First-principles data

When unstrained Si (Fd-3m) is measured, the volume is 20.02 Å³/atom (diffraction). Calculations on hexagonal diamond Si in No. 194 (ε_[11-20] = +0.8%, uniaxial) with rSCAN yield a V/N of 20 Å3/atom.
Calculations on ZrOsTe in F-43m with PBE yield a D_calc of 10.58 g/cc, a decomposition energy ΔEd (compound minus competing phases) of 220 meV per atom, a crystal binding energy relative to isolated atoms of 6.10 eV per atom and a total density of states (TDOS) at EF of 0.01 per eV per atom.
Calculations on U2TaWN6 (uranium tantalum tungsten nitride) in No. 2 with r²SCAN yield a V/N of 12 Å3/atom.
Calculations on intermetallic Ag2CuSn in No. 11 with PBEsol yield a lattice parameter a of 4.889 Å, a lattice constant b of 4.547 Å, a c-axis length of 6.040 Å, a D_calc of 9.845 g/cc, a nearest-neighbor distance averaged over all atoms of 2.740 Å and an interaxial angle β in the conventional cell of 90.34 °.
Calculations on intermetallic Sc2Ni6Be11 in No. 166 (spin-restricted) with r²SCAN yield a K0 of 143 GPa.
Measurements on GaCaGeH (P3m1) find a volume of 17.90 Å³/atom (diffraction). Calculations on GaCaGeH in No. 156 with PBE yield a V/N of 18 Å3/atom.
Experimentally, HgS (P3121) has a volume of 23.55 Å³/atom (diffraction). With r2SCAN+rVV10, we obtain for α-HgS a V/N of 24 Å3/atom.
With PBE, we obtain for ordered MoAs0.5Sb0.5 in No. 187 a density of electronic states g(E) within roughly 0.2 eV on either side of the Fermi level of 0.559 states/eV per atom and an average vF of 4.729 10⁵ m/s.
Calculations on Ni6SiAs2 in P-62m with PBE yield a modulus of rigidity of 43 GPa and a modulus of elasticity of 119 GPa.
With r2SCAN+rVV10, we obtain for a sheet of PbO in P4/nmm (4 layers) a cleaving energy of 0.4 J/m^2.
Calculations on ZrTaC2 (zirconium tantalum carbide) in No. 129 (m/n superlattice, m = 2, n = 2) with PBEsol yield a density of electronic states g(E) within roughly 0.4 eV on either side of the Fermi level of 0.263 states/eV per atom.
Calculations on LaCoSi2 (lanthanum cobalt silicide) in No. 63 with isotropic Eliashberg theory in PBEsol yield a superconducting critical temperature Tc from the isotropic Eliashberg equations of 1.6 K.
Calculations on intermetallic WRe2Os2 in No. 166 with r²SCAN yield a net spin moment of 0.0 μB per atom.
Calculations on Rb3Au3Sb2 (rubidium gold antimonide) in No. 166 with r2SCAN+rVV10 yield a K0 of 22 GPa.
Calculations on AlSb, doped with 10^20.7 cm⁻³ Zn, grown at 900 °C with anion share 0.6 with VASP (PBEsol) yield a solid solubility as log10(atoms/cm³) of 20.60 and a thermodynamic supersaturation of 0.0619 eV.
Calculations on YScIn2N4 (yttrium scandium indium nitride) in No. 99 with PET-OMat-S+D3(BJ) (machine-learned potential) (remark: without LO-TO splitting) yield a highest Γ-point phonon frequency of 611 cm^-1.